compound & space group & system & functional & remark & result & lab value \\
\hline
rock-salt SrS & Fm-3m & +2.4% uniaxial strain along [111], other dimensions held & GW (G₀W₀@PBE) & - & calculated smallest direct gap 4.423 eV & unstrained SrS (NaCl structure, Fm-3m): smallest direct gap 4.83 eV (2 K, at X) \\
rhombohedral KNbO$_{3}$ & - & -2.25% biaxial strain in the (0001) plane & RPBE & doubtful & hole mass (harmonic mean over directions) 1.839 m_e & - \\
Li$_{5}$Ga$_{2}$Al$_{3}$O$_{10}$ & C2/m & - & r2SCAN & - & energy of formation -2.6 eV per atom & - \\
BaAg$_{2}$Cu$_{2}$S$_{3}$ & Cmcm & - & a learned potential, Reuss's bound at 300 K, on a structure that the potential relaxed and DFT didn't & - & Reuss bulk modulus at 300 K by a learned potential 54.3 GPa & - \\
Tl3NbO4 & P63 & - & r2SCAN & - & energy of formation -1.7 eV per atom & - \\
K$_{2}$Ti$_{3}$F$_{11}$ & Amm2 & - & r2SCAN+U & - & net moment 0.0 μB per atom & - \\
3R-WS$_{2}$ & R3m & nanosheet, 2 layers & optB88-vdW & - & calculated smallest direct gap 1.848 eV & bulk WS2 (3R, R3m): smallest direct gap 2.06 eV (77 K, A exciton transition energy, exciton binding not added) \\
MgB$_{7}$ & Imma & - & diffusion Monte Carlo on cohesion (with LDA's fixed nodes, against r2SCAN) & - & correction by diffusion Monte Carlo to the cohesive energy -0.20 eV per atom & - \\
BaMg2Sb2 & I4/mmm & - & r2SCAN & - & density 4.60 g/cm³; cohesive energy 3.04 eV/atom & BaMg2Sb2 (Al2CaSi2 type, P-3m1): density 4.47 g/cm³ (X-ray density) \\
K4Al3Si3O12Cl & P-43n & - & r2SCAN & - & electronic permittivity by r2SCAN 2.20 & - \\
B2 ThTe & - & - & r2SCAN & - & resistivity at 300 K of a square wire 8 nm wide in r2SCAN 16.0 μΩ cm & - \\
LaCu$_{2}$ & P6/mmm & at 7.5 GPa & PBEsol & - & volume 18 Å³ per atom & LaCu2 (P6/mmm) at ambient pressure: volume 20.76 Å³/atom (diffraction) \\
In$_{3}$S$_{5}$ & C2 & - & r2SCAN & - & density 4.12 g/cm³; energy above competing phases 79 meV/atom; cohesive energy 3.39 eV/atom & - \\
LaRuSiH & P4/nmm & - & r2SCAN & - & volume 17 Å³ per atom & - \\
AgMgAlF$_{6}$ & P4$_{2}$/mmc & - & HSE06 & - & calculated least direct gap 5.28 eV & - \\
stibnite-type Bi$_{2}$S$_{3}$ & - & - & HSE06 & - & calculated least direct gap 2.00 eV; calculated band gap with spin-orbit coupling 1.46 eV & band gap 1.3 eV (orthorhombic); Bi2S3 (Pnma): smallest direct gap 1.7 eV (electrodeposited film) \\
La2CuRhO6 & R-3 & transition: Curie & r2SCAN linear response, mean field & - & mean-field Curie temperature by linear response 437 K & - \\
LiZnBN$_{2}$ & I-4m2 & - & r2SCAN & - & net moment 0.0 μB per atom & - \\
Ti$_{3}$Pt$_{3}$ZnSb$_{2}$ & P3m1 & - & r2SCAN & - & energy of formation -0.8 eV per atom & - \\
Cr$_{2}$F$_{5}$ & C2/c & - & r2SCAN+rVV10 & - & calculated band gap 1.1 eV & - \\
Al$_{2}$BN$_{3}$ & P6$_{3}$mc & - & PBE & - & calculated band gap 4.3 eV & - \\
TlMoF$_{4}$ & I4$_{1}$md & - & r2SCAN+U & - & volume 18 Å³ per atom & - \\
Na$_{2}$HI & P4/mmm & - & PBEsol & - & hole mass (harmonic mean over directions) 1.176 m_e; shear modulus (Hill average) 10.34 GPa; Young's modulus (Hill average) 25.91 GPa; highest zone-centre vibration of the computed cell 389.7 cm⁻¹; Poisson's ratio (Hill average) 0.253; longitudinal speed of sound in a polycrystal 3.421 km/s & - \\
Sr$_{2}$TaMoO$_{6}$ & I4/m & - & HSE06 & - & volume 13 Å³ per atom & - \\